Simulation summary

WC predicts that cubic BiRuO3 (Pm-3m) has a magnetic moment of 0.21 μB/atom. r²SCAN predicts that Ti2Co3Pt3 (Pmmm) has an average Bader charge of Ti of 1.55 e, an average Bader charge of Co of 0.00 e and an average Bader charge of Pt of -1.03 e. SCAN gives orthorhombic Ga2AlNP2 (Imm2) (remark: doubtful: it includes the strain energy of another functional's geometry) a ΔEf of -0.52 eV atom⁻¹. r²SCAN gives orthorhombic Sc6Ag5In (Cmmm) a Sc 3d electron count per atom (filled states) of 1.8, an occupied Sc 3d band center relative to the Fermi level of -1.75 eV, an Ag 4d electron count per atom (filled states) of 9.7, an occupied Ag 4d band center relative to the Fermi level of -5.31 eV, an In 5s electron count per atom (filled states) of 1.3 and an occupied In 5s band center relative to the Fermi level of -6.02 eV. r²SCAN predicts that HfCo3B2 (P6/mmm) (remark: metallic, and in good metals electrons carry most of the heat) has a Pugh's ratio B/G of 1.55, a compressional wave velocity of 6.99 km s⁻¹, a sound velocity vT (shear mode) of 4.12 km s⁻¹, a mean acoustic wave velocity of 4.56 km s⁻¹, a Debye temperature (ΘD) of 630 K and a minimum lattice thermal conductivity of 1.8 W/mK. HSE06 predicts that orthorhombic LaYS3 (Ibca) has a mean atomic volume of 27.9 Å³ per atom. r²SCAN gives tetragonal ZnGa3Al12 (P4/mmm) a Zn 3d electron count per atom (filled states) of 9.9, an occupied Zn 3d band center relative to the Fermi level of -7.97 eV, a Ga 4s electron count per atom (filled states) of 1.1, an occupied Ga 4s band center relative to the Fermi level of -5.99 eV, a Ga 4p electron count per atom (filled states) of 2.2 and an occupied Ga 4p band center relative to the Fermi level of -4.43 eV. Measurements on Hg3Se2Br2 (C2/m) find a = 17.529, b = 9.408, c = 9.775 Å (on the paper's own axes). r²SCAN predicts that monoclinic Hg3Se2Br2 (C2/m) has a cell length a of 17.875 Å, a length of lattice vector b of 9.519 Å, a cell length c of 9.943 Å and a lattice angle β of 90.64 degrees. Experiment gives FeP4 (monoclinic, P21/c) a density of 4.133 g/cm³. r²SCAN gives β-FeP4 an energy above hull (E_hull) of 0.0 meV atom⁻¹, an E_coh of 3.99 eV atom⁻¹ and a calculated density of 4.12 g/cm3. r²SCAN+U gives orthorhombic Sr2Y2Cu2O7 (Ima2) a ΔEf of -2.67 eV atom⁻¹. r²SCAN gives hexagonal NaBaNiH3 (P6_3/mmc) a hole effective mass in the ab plane of 2.5 m0 and a c-axis hole effective mass of 2.2 m0. r²SCAN gives orthorhombic LaMgPd2In4 (Amm2) an unscreened plasma frequency of 3.71 eV, an RMS Fermi velocity of 5.57 ×10⁵ m/s, a product of resistivity and mean free path of 21.9 ×10⁻¹⁶ Ω m², a lowest Drude plasma frequency of 3.47 eV, a plasma frequency along the direction where it is highest of 3.99 eV and a resistivity × MFP along the best axis of 20.7 ×10⁻¹⁶ Ω m².